NpV2O6 (C2/m) / r²SCAN+U / effective density of valence states at 300 K 1.5e+20 per cm³ / distance to the next valence band of its spin 0.16 eV / distance to the valence top of the other spin 1.94 eV
zinc-blende BeS, +3% biaxial strain in the (001) plane / MS-PBEl / energy relative to the unstrained cell 13.43 meV/atom / mean in-plane stress, positive in tension 4.811 GPa
ScCuCsF6 (Imma, No. 74) / r²SCAN+U / quadrupole coupling size (Cu) 157 MHz / highest NQR line (Cu) 78.7 MHz / field gradient Vzz (Sc) 2.96 ×10²¹ V/m² / field gradient's asymmetry (Sc) 0.45 / quadrupole coupling size (Sc) 15.8 MHz / highest NQR line (Sc) 3.31 MHz
ThCr2Si2-type Rh2BaAs2 (I4/mmm, No. 139) / HSE06 / lowest optical phonon at the zone centre (negative if imaginary) 83.21 cm⁻¹
Ni13Dy4C4 (Cmmm, No. 65) / r2SCAN / interband ε2 (0.5 eV) 74 / interband ε2 (0.75 eV) 48 / interband ε2 (1 eV) 34 / interband ε2 (1.25 eV) 27 / interband ε2 (1.5 eV) 23 / interband ε2 (2 eV) 19
MgSeO3 (Pnma, No. 62) / r2SCAN / nearest neighbours (Se–O) 1.70 Å / nearest neighbours (Mg–O) 2.02 Å
Dy2ZnS4 (Pnma), interstitial S / HSE06 (remark: further charges may be stable; 4f levels left out) / transition level above valence band (+4/+2) 0.27 eV / transition level below conduction band (+4/+2) 3.06 eV / transition level above valence band (+2/0) 0.49 eV / transition level below conduction band (+2/0) 2.83 eV / transition level above valence band (0/-2) 2.20 eV / transition level below conduction band (0/-2) 1.12 eV
NH4NaPO3F·H2O (Pc, No. 7) / r²SCAN and r²SCAN+rVV10 (remark: signs depend on the cell's orientation) / Pockels coefficient (r42) -1.21 pm/V / Pockels coefficient (r33) 1.13 pm/V / Pockels coefficient (r23) -1.12 pm/V / Pockels coefficient (r11) -0.92 pm/V / Pockels coefficient (r31) -0.74 pm/V / Pockels coefficient (r21) 0.49 pm/V
Ag2CrO4 (Fd-3m), electrons / r²SCAN + SOC (remark: The undoped crystal's own electrons and holes change the coefficient by 10 μV/K or more up to 10¹⁸ per cm³ at 900 K, and the second set's often at heavier doping and lower temperature too. Those values hang on the gap, and on giving electrons and holes the same relaxation time. r2SCAN usually makes a gap too narrow. HSE06 gives these bands a gap of 2.42 eV) / Seebeck coefficient at 900 K (doping 1e+18 per cm³) -808 μV/K / Seebeck coefficient at 900 K (doping 1e+19 per cm³) -652 μV/K / Seebeck coefficient at 900 K (doping 1e+20 per cm³) -454 μV/K / Seebeck coefficient at 900 K (doping 1e+21 per cm³) -255 μV/K
MoTe2 (P-6m2, No. 187) / r²SCAN+rVV10 / energy above hull 34 meV/atom / cohesive energy 3.94 eV/atom / density 6.87 g/cm³ / formation energy with spin-orbit coupling -0.263 eV/atom; vs observed: MoTe2 (P21/m): formation enthalpy -84 kJ/mol (powder, 298.15 K, quoted from O'Hare and Hope); MoTe2 (P63/mmc): cohesive energy 4.05 eV per atom (heats of formation); MoTe2 (hexagonal, P63/mmc): density 7.7 g/cm³ (298 K)
Ag4Sr3Ge2 (C2/m, No. 12) / r2SCAN / field gradient Vzz (Ge) -4.96 ×10²¹ V/m² / field gradient's asymmetry (Ge) 0.64 / quadrupole coupling size (Ge) 23.5 MHz / highest NQR line (Ge) 3.79 MHz
GaGeO3 (P-31m, No. 162) / HSE06 with spin-orbit coupling where it matters, at 300 K / density-of-states mass of the electrons in HSE06 0.30 mₑ
GaRhRuY2 (Imm2, No. 44) / r2SCAN / mean Bader charge (Y) 1.61 e / mean Bader charge (Ru) -1.55 e / mean Bader charge (Rh) -1.54 e / mean Bader charge (Ga) -0.14 e
Nb2MgO6 (P2_1/c, No. 14), at 600 K / r2SCAN / lattice thermal conductivity 2.7 W/(m K) / isotopically pure lattice thermal conductivity 2.7 W/(m K) / lattice thermal conductivity in 100 nm grains 2.4 W/(m K) / lattice thermal diffusivity 0.86 mm²/s / isochoric heat capacity 3.17 MJ/(m³ K) / heat capacity weighted anharmonic linewidth percent of frequency 5.8
CaAsF7 (P-1, No. 2) / r2SCAN / volume 12.5 Å³/atom
Y2H2SOSe2 (Pm, No. 6) / r2SCAN / energy of formation -1.75 eV/atom